First-principles data

monoclinic V<sub>3</sub>SrO<sub>8</sub> (No. 12); r2SCAN+U shifted to the HSE06 gap; refractive index n for 589 nm light polarised at 8° to the c axis: 2.09; refractive index n<sub>b</sub> at 589 nm: 2.14; index of refraction at 589 nm approximately perpendicular to the bc-plane: 2.17
triclinic C<sub>16</sub>H<sub>12</sub>FIO<sub>3</sub>S (No. 2); r2SCAN+rVV10; mean Bader basin volume V<sub>Bader</sub> of C: 10.3 Å³; mean Bader basin volume V<sub>Bader</sub> of H: 6.5 Å³; mean Bader basin volume V<sub>Bader</sub> of O: 16.6 Å³; mean Bader basin volume V<sub>Bader</sub> of S: 6.8 Å³; mean Bader basin volume V<sub>Bader</sub> of I: 46.6 Å³; mean Bader basin volume V<sub>Bader</sub> of F: 16.9 Å³
Ba3LaInS6 (R-3c); r2SCAN+rVV10; energy separation ΔE to the next valence band: 0.00 eV
a-Ta<sub>0.62</sub>Hf<sub>0.38</sub>O<sub>2.31</sub>; DFT-r2SCAN (remark: a learned potential made the glass); zero-frequency dielectric constant: 18.0
orthorhombic AlNi<sub>8</sub>P<sub>2</sub> (No. 71); DFT-r2SCAN; 400–700 nm absorption cross section per volume of a sphere in water in the small-particle limit: 21 μm²/μm³; 700–1350 nm absorption cross section per volume of a sphere in water in the small-particle limit: 4.3 μm²/μm³
monoclinic BaScO<sub>5</sub>As (No. 15); DFT-r2SCAN (remark: elastically unstable); stiffness coefficient c<sub>11</sub>: 152 GPa; stiffness coefficient c<sub>12</sub>: 47.3 GPa; stiffness coefficient c<sub>13</sub>: 47.6 GPa; stiffness coefficient c<sub>22</sub>: 213 GPa; stiffness coefficient c<sub>23</sub>: 67.9 GPa; stiffness coefficient c<sub>33</sub>: 168 GPa
beta-MgSO<sub>4</sub>, aluminum-for-magnesium substitution, under the most favorable growth conditions for the defect; r2SCAN with HSE06 band edges (remark: further charges may be stable); defect formation enthalpy with the Fermi energy at midgap: 1.69 eV
Ni on BP(001); DFT-r2SCAN; specific interfacial energy: 1.14 J m-2
orthorhombic Zn<sub>5</sub>Pt<sub>6</sub>Fe (No. 71); DFT-r2SCAN; g(E<sub>F</sub>): 0.26 per eV per atom
Mg(0001)/1L HfS<sub>2</sub> junction; r2SCAN+rVV10 with HSE06 band edges (remark: this method failed a lab check: a barrier's change between two contacts, against spectra); electron injection barrier: 0.252 eV; hole injection barrier: 1.80 eV
monoclinic VO<sub>3</sub> (No. 12); r2SCAN+rVV10; in-plane electron effective mass: 3.1 m₀; electron density-of-states effective mass: 6.9 m₀; effective DOS N<sub>c</sub> (T = 300 K): 4.6e+20 cm⁻³; energy difference from the first conduction band to the next with the same spin: 0.01 eV; m<sub>h</sub>* (DOS): 33 m₀; valence band effective density of states N<sub>v</sub> at 300 K: 4.7e+21 cm⁻³
rhombohedral CaGeF<sub>6</sub> (No. 148); r2SCAN shifted to the HSE06 gap; energy at which direct absorption first reaches 1 per micrometre: 9.39 eV; computed absorption onset relative to the band gap: 0.40 eV; energy at which direct absorption first reaches 10 per micrometre: 9.72 eV; α at 589 nm (direct transitions only): 0.00 per μm; maximum theoretical PV efficiency for a 0.5-micrometer-thick absorber (direct absorption only): 0.0 %
monoclinic PaAgNa<sub>2</sub>Br<sub>8</sub> (No. 10); r2SCAN+rVV10; ΔE<sub>hull</sub>: 56 meV per atom; crystal binding energy relative to isolated atoms: 3.42 eV per atom; calculated density: 4.45 g/cm^3; formation energy E<sub>f</sub> calculated with spin–orbit coupling (SOC): -1.416 eV per atom
Ta5Ru (C2/m), -3% uniaxial strain along [010]; DFT-r2SCAN; lowest optical-branch frequency at the BZ center (negative for an imaginary mode): 120.3 cm^-1
tetragonal Al<sub>2</sub>Ti (No. 141), (001) biaxial strain, ε<sub>∥</sub> = +3%, ε<sub>⊥</sub> = 0; PET-OMAD-S (machine-learned potential); E(ε) − E(0): 20.56 meV per atom; direction-averaged in-plane stress σ<sub>ip</sub> (positive for tension): 6.546 GPa
monoclinic V<sub>3</sub>LaO<sub>9</sub> (No. 11), conduction electrons; HSE06 + spin-orbit coupling; Seebeck coefficient α for a doping density of 1e+18/cm³ at 900 K: -809 uV/K; Seebeck coefficient α for a doping density of 1e+19/cm³ at 900 K: -610 uV/K; Seebeck coefficient α for a doping density of 1e+20/cm³ at 900 K: -412 uV/K; Seebeck coefficient α for a doping density of 1e+21/cm³ at 900 K: -213 uV/K
monoclinic Mo<sub>2</sub>CaBa<sub>3</sub>O<sub>9</sub> (No. 5); r2SCAN+U shifted to the HSE06 gap; refractive index n (λ → ∞): 2.31; electronic contribution to the dielectric constant: 5.32; n at 589 nm: 2.29; long-wavelength birefringence: 0.028; optical birefringence at 589 nm: 1.009; energy at which direct absorption first reaches 1 per micrometre: 1.88 eV
YIn3Br6 (P21/c); DFT-r2SCAN; r²SCAN energy gap without spin-orbit interaction: 2.94 eV
tetragonal Bi<sub>4</sub>CuRh<sub>3</sub>Sr<sub>2</sub> (No. 115); r2SCAN+rVV10; reflectance trough wavelength: 430 nm; reflectance at the dip: 29 %
rhombohedral Al<sub>2</sub>IrSr (No. 166); DFT-r2SCAN; 400–700 nm absorption cross section per volume of a sphere in water in the small-particle limit: 25 μm²/μm³; 700–1350 nm absorption cross section per volume of a sphere in water in the small-particle limit: 4.2 μm²/μm³
hexagonal ZnAuZr (No. 189); DFT-r2SCAN; electric field gradient V<sub>zz</sub> at Zr: 3.65 ×10²¹ V/m²; Zr quadrupolar asymmetry parameter η<sub>Q</sub>: 0.43; magnitude of C<sub>Q</sub>(Zr): 15.5 MHz; frequency of the uppermost Zr NQR line: 4.50 MHz; electric field gradient V<sub>zz</sub> at Zn: -2.13 ×10²¹ V/m²; Zn quadrupolar asymmetry parameter η<sub>Q</sub>: 0.79
AuZn/AlN(000-1) Schottky junction; DFT-r2SCAN; specific interfacial energy: 1.34 J m-2
C14H14N2O4S (P-1); r2SCAN+rVV10; energy separation ΔE to the next valence band: 0.31 eV
trigonal BiRb<sub>3</sub>Sb<sub>2</sub>O<sub>6</sub> (No. 164); DFT-r2SCAN; 5s-projected electron count per Sb site in the occupied bands: 1.3; occupied Sb 5s band center relative to the valence band maximum: -6.91 eV; 5p-projected electron count per Sb site in the occupied bands: 1.8; occupied Sb 5p band center relative to the valence band maximum: -3.70 eV; 2p-projected electron count per O site in the occupied bands: 5.1; occupied O 2p band center relative to the valence band maximum: -2.80 eV
monoclinic IrRuLa<sub>4</sub> (No. 15); DFT-r2SCAN; ⟨ε<sub>2</sub>^inter⟩ (800–2500 nm): 34
rhombohedral Sb<sub>2</sub>Te<sub>3</sub> (No. 166); r2SCAN+rVV10; bulk elastic modulus: 31 GPa [measured: bulk modulus 44.8 GPa (single crystal)]
tetragonal In (No. 139), +1% uniaxial strain parallel to [001]; DFT-PBEsol; cell volume per atom: 26 Å³/atom [measured: unstrained In (I4/mmm): volume 25.49 Å³/atom (diffraction)]
W<sub>2</sub>C(010) with a Ca(111) overlayer, fit 2; r2SCAN+rVV10; W<sub>sep</sub>: 3.10 J m-2; closest atomic contact across the interface: 2.45 Å
monoclinic ReRb<sub>2</sub>Cl<sub>4</sub>F<sub>2</sub> (No. 12); r2SCAN+rVV10 shifted to the HSE06 gap; refractive index n (λ → ∞): 1.76; electronic contribution to the dielectric constant: 3.09; n at 589 nm: 1.79; long-wavelength birefringence: 0.163; optical birefringence at 589 nm: 0.189; Abbe number V<sub>d</sub>: 26
hexagonal Laves phase WBe<sub>2</sub>, neutral beryllium monovacancy (site 2 of 2), 36-site supercell, μ_W at the W-rich limit; DFT-PBEsol; defect formation energy: 2.4 eV
hexagonal CuCaAs (No. 194); DFT-r2SCAN; mean on-site interatomic force constant (IFC) for Ca: 69 N/m; mean on-site interatomic force constant (IFC) for Cu: 88 N/m; mean on-site interatomic force constant (IFC) for As: 125 N/m
orthorhombic IrRhCo (No. 44); DFT-r2SCAN; size of the spin moment per cobalt atom with spin-orbit interaction included: 1.95 μB; net spin moment with SOC: 2.02 μB per formula unit